Computed values

When the (100) surface of orthorhombic TaCoGe (tantalum cobalt germanide) in Pnma, #62 (Ta termination above Co) is calculated with DFT-r2SCAN, the work function Φ is 4.02 eV. When a 2D slab of trigonal InSiS3 in P-31m, #162 (3 layers) is calculated with PET-MAD-S 1.6+D3(BJ) (machine-learned potential), the energy of cleavage is 0.33 J m⁻². We ran DFT-r2SCAN on Mg7Si8O22(O2) in C2/m and found that its volume per atom is 11.6 Å³/atom. When monoclinic NaTlGaI3 (sodium thallium gallium iodide) in P2_1/m, #11 is calculated with r²SCAN+rVV10, the mean Bader basin volume V_Bader of Na is 10.0 Å^3, the mean Bader basin volume V_Bader of Tl is 31.8 Å^3, the mean Bader basin volume V_Bader of Ga is 20.8 Å^3 and the mean Bader basin volume V_Bader of I is 49.6 Å^3. When trigonal BiIrS2 (bismuth iridium sulfide) in P3m1, #156 is calculated with DFT-HSE06, the calculated electronic band gap is 0.00 eV. When monoclinic K2IrO4 (potassium iridium oxide) in C2/m, #12 is calculated with DFT-HSE06, the calculated electronic band gap is 1.44 eV. We ran r²SCAN+rVV10 on triclinic CsSb2S4 in P-1, #2 (at 300 K) and found that its wavenumber below which modes carry 50% of the heat in a polycrystal with 100 nm grains is 30 cm-1 and its wavenumber below which modes carry 90% of the heat in a polycrystal with 100 nm grains is 112 cm-1. When orthorhombic Lu-Ti-Al-Ga compound LuTi2AlGa3 in Fmm2, #42 is calculated with PET-OMAD-S (machine-learned potential), the B0 is 93 GPa. When graţianite (MnBi2S4) (at 300 K) is calculated with DFT-r2SCAN, the median mean free path of heat carriers is 12 nm, the median velocity of the phonons responsible for heat conduction is 1.6 km s⁻¹ and the median phonon lifetime (heat-carrying modes) is 6.9 ps. When hexagonal Y-Co compound YCo5 in P6/mmm, #191 is calculated with r²SCAN with spin–orbit coupling, the magnetocrystalline anisotropy K is 6.77 MJ/m³, the magnetocrystalline anisotropy (MCA) is 0.70 meV per magnetic atom, the magnetocrystalline anisotropy field μ₀H_A is 15 T, the magnetic hardness parameter √(K/(μ₀M_s²)) is 2.62, the upper bound on (BH)_max is 247 kJ/m³ and the spin contribution to the magnetization is 1.11 T. As measured, it has a magnetic anisotropy constant of 7.38 MJ/m³ (at 4.2 K) and a saturation magnetisation of 1.07 T. We ran r²SCAN with HSE06 band edges on the V(As) defect in cubic ordered GaSb0.125As0.875 in F-43m, #216 (site 24g at 0.0 0.25 0.25, in the growth that favours it most) (remark: further charges may be stable) and found that its formation energy in the +1 charge state with the Fermi level at the valence band maximum is 1.78 eV and its formation energy in the 0 charge state with the Fermi level at the valence band maximum is 2.69 eV. We ran r²SCAN+rVV10 on the (10-11) surface of hexagonal Ba3MoN3 (barium molybdenum nitride) in P6_3/m, #176 (Ba termination above Ba and N) and found that its Δz of surface Ba (positive away from the slab center) is -0.17 Å. We ran r²SCAN+rVV10 on CdS(11-20) (P6_3mc) grown on Al2O3(01-12) (R-3c), fit 3 and found that its W_sep is 0.995 J m⁻², its closest atomic contact across the interface is 2.27 Å and its interfacial dipole is 0.127 eV. We ran r²SCAN with spin–orbit coupling on negative charge carriers (e⁻) in orthorhombic ordered Hg0.25Cd0.75S in Pmn2_1, #31 and found that its S (300 K, doping 1e+18 cm⁻³) is -239 uV/K, its S (300 K, doping 1e+19 cm⁻³) is -86 uV/K and its S (300 K, doping 1e+20 cm⁻³) is -24 uV/K. When the (101) surface of tetragonal Y-Sc-Ag compound YScAg4 in P4/mmm, #123 (10.0 Å film) is calculated with DFT-r2SCAN, the mean distance to the closest neighbouring atom is 2.893 Å, the vertical distance between the film's topmost and bottommost nuclei is 8.682 Å and the closest atom–atom distance is 2.829 Å. When monoclinic C4H4CuN2O4Re in P2_1/c, #14 is calculated with r²SCAN+rVV10, the mean Bader basin volume V_Bader of Cu is 12.8 Å^3, the mean Bader basin volume V_Bader of Re is 11.7 Å^3, the mean Bader basin volume V_Bader of C is 10.0 Å^3, the mean Bader basin volume V_Bader of O is 17.2 Å^3, the mean Bader basin volume V_Bader of N is 12.9 Å^3 and the mean Bader basin volume V_Bader of H is 5.3 Å^3. We ran r²SCAN with spin–orbit coupling on monoclinic Y4Co3C5 (yttrium cobalt carbide) in C2/m, #12 and found that its spin contribution to the magnetization is 0.06 T. When orthorhombic MoRe5B2 (molybdenum rhenium boride) in Amm2, #38 is calculated with DFT-r2SCAN, the B0 is 378 GPa. We ran DFT-HSE06 on rhombohedral MoTaCN in R3m, #160 and found that its lowest optical phonon frequency at Γ (imaginary shown as negative) is 151.4 cm-1. When orthorhombic ZrTi5AlAs2 (zirconium titanium aluminum arsenide) in Amm2, #38 is calculated with DFT (LDA) (remark: doubtful: it includes the strain energy of another functional's geometry), the E_form is -0.64 eV atom⁻¹. When tetragonal YRhZnSi2 (yttrium rhodium zinc silicide) in I-4m2, #119 is calculated with DFT-r2SCAN, the calculated electronic band gap is 0.00 eV. When Na2SrO2 in P-3m1 is calculated with DFT-HSE06, the calculated smallest direct band-gap energy Eg,dir is 4.34 eV. We ran r²SCAN+rVV10 with HSE06 band edges on the Er(Au) defect in hexagonal K5AuP2 (potassium gold phosphide) in P6_3/mmc, #194 (remark: 4f levels left out) and found that its transition level ε(+/0) measured from the VBM is 0.76 eV and its transition level ε(+/0) measured down from the CBM is 0.47 eV. We ran r²SCAN+rVV10 on hexagonal Y2PdSb2 (yttrium palladium antimonide) in P6_3mc, #186 and found that its modulus of rigidity (G) is 42 GPa and its Young modulus is 107 GPa. When the (101) surface of ZrAl3-type Pd3Mg (a half layer of Pd termination above Mg, Pd and Pd) is calculated with DFT-r2SCAN, the work function Φ is 4.20 eV. When hexagonal Sc-Ni-In compound Sc3NiIn5 in P-62m, #189 is calculated with DFT-r2SCAN, the volume-specific absorption cross-section σ_abs/V of a small sphere in H₂O (400–700 nm) is 12 μm²/μm³ and the volume-specific absorption cross-section σ_abs/V of a small sphere in H₂O (700–1350 nm) is 4.9 μm²/μm³. We ran phonons at Γ and the response to a field (r²SCAN) on ZrSnTe3 in Fddd (temperature: 600, bands: hse06, carriers: holes, doping: 19) and found that its static relative permittivity supplied to AMSET is 32.8 and its effective polar-optical-phonon (POP) energy is 17 meV. We ran DFT-HSE06 on NaLi2CrCl6 in C2/c and found that its calculated electronic band gap is 3.79 eV. We ran DFT-PBEsol on SnGe4S3Te2 in R3m (+2.4% biaxial strain in the (0001) plane) and found that its calculated minimum vertical band gap is 0.247 eV. When orthorhombic Ag2HfF7 (silver hafnium fluoride) in Cmcm, #63 is calculated with DFT-HSE06, the calculated smallest direct band-gap energy Eg,dir is 2.56 eV and the calculated energy gap including spin-orbit interaction is 2.51 eV. When triclinic Li3GaB2O6 in P-1, #2 (at 600 K) is calculated with DFT-r2SCAN, the median mean free path of heat carriers is 18 nm, the median velocity of the phonons responsible for heat conduction is 3.3 km s⁻¹ and the median phonon lifetime (heat-carrying modes) is 3.8 ps. We ran DFT-r2SCAN on rhombohedral Cu-Sn compound Cu6Sn in R-3m, #166 and found that its electronic DOS in a window of about ±0.2 eV centered on the Fermi energy is 0.281 states/eV per atom.